According to r2SCAN meta-GGA, PdS$_{2}$ in Pnnm, orthorhombic has a density of 4.66 g/cm³, an E$_{compound}$ − E$_{competing}$ phases of 62 meV per atom and a cohesive energy (E$_{coh}$) of 3.62 eV atom⁻¹. As measured, PdS2 (Pbca) has a density of 4.75 g/cm³. At the AMSET without the carriers' screening of phonons (r2SCAN's bands fitted to HSE06's, with spin-orbit coupling) level, MgCN$_{2}$ in R-3m, rhombohedral shows a POP share of the total electron scattering rate at 600 K (pure crystal) of 90 %, an AMSET n-type PF_best/PF_worst at 600 K and the optimal doping for the best axis of 1.6, a peak n-type thermoelectric power factor S²σ at 600 K along the most favorable axis, from AMSET of 7.0 μW/(cm K²), a σ (AMSET, n$_{e}$ = 10¹⁹ cm⁻³, T = 600 K) of 6 S/cm and an electron drift mobility μ computed using AMSET at a carrier density of 10¹⁹ cm⁻³ and 600 K of 4 cm2/V·s. At the r2SCAN+rVV10 shifted to the HSE06 gap level, SnGeI4 in P2/m shows a refractive index along the a axis at 589 nm of 2.92, a b-axis refractive index at 589 nm of 3.08 and a RI at 589 nm (along c) of 3.10. At the r2SCAN+rVV10 level, hexagonal niobium nitride (10-10) on a titanium disulfide (0001) substrate shows a shortest nearest-neighbor distance across the interface of 3.13 Å and an interface dipole (ID) of -0.36 eV. According to TPSS, NiCo$_{2}$Fe$_{2}$ in R3m, rhombohedral has a total magnetic moment per atom of 1.79 μ_B/atom. According to r2SCAN+rVV10, C$_{7}$H$_{5}$O$_{2}$I in P2$_{1}$, monoclinic has an average volume per atom of 11.5 Å^3/atom. Measurements on C7H5O2I (P21) find a volume of 11.98 Å³/atom (153 K, diffraction). According to GW (G0W0 from r2SCAN), Pt$_{3}$Ca$_{2}$O$_{8}$ in R-3m, rhombohedral has a computed E$_{gap}$ of 3.07 eV. At the r2SCAN+rVV10 level, ThMnRa$_{3}$S$_{6}$ in R-3c, rhombohedral shows a total magnetic moment per atom of 0.00 μ_B/atom. At the r2SCAN meta-GGA level, a Ga$_{4}$Zn$_{4}$Y$_{3}$(001) slab in Immm, orthorhombic (terminated by Ga over 2 Zn) shows a specific surface energy of 1.45 J m⁻². At the HSE06 hybrid DFT level, LaPbTlSi$_{3}$O$_{9}$ in P-1, triclinic shows a computed E$_{g}$ (direct) of 4.64 eV and a computed E$_{g}$ (with SOC) of 4.18 eV. At the r2SCAN+U level, V$_{6}$SrO$_{11}$ in P2$_{1}$/m, monoclinic shows an average Bader charge of Sr of 1.66 e, an average Bader charge of V of 2.03 e and an average Bader charge of O of -1.26 e. According to GGA-PBEsol, NiTaGe in P-62m, hexagonal has a lowest optical phonon frequency at Γ (imaginary shown as negative) of 90.36 cm⁻¹.